Cu3Ti2 (P4/nmm), +1.2% (001) biaxial strain by HSE06 → volume 13.9 Å3/atom [lab value: unstrained Cu3Ti2 (P4/nmm): volume 13.67 Å³/atom (diffraction)]
Ni5Fe (Cmmm) by MEAM (force field) → volume 11.1 Å3/atom
GaCo2Ge (Fm-3m), uniaxial [111] strain of +1.5% by PET-OMat-S (machine-learned potential) → volume 12.3 Å3/atom
Mg2S2O4 (P2_1/c) by r2SCAN+rVV10 → volume 14.0 Å3/atom
BaCsSbBr6 (P312) by r²SCAN → volume 46.5 Å3/atom
CrIr3 (Pm-3m), +2% uniaxial strain along [111] by r²SCAN → volume 14.0 Å3/atom
HfGe2 (Cmcm) by PET-OMat-S (machine-learned potential) → volume 18.1 Å3/atom [lab value: volume 18.03 Å³/atom (diffraction)]
AgNCO (Cmcm) by r2SCAN+D3(BJ) → volume 14.7 Å3/atom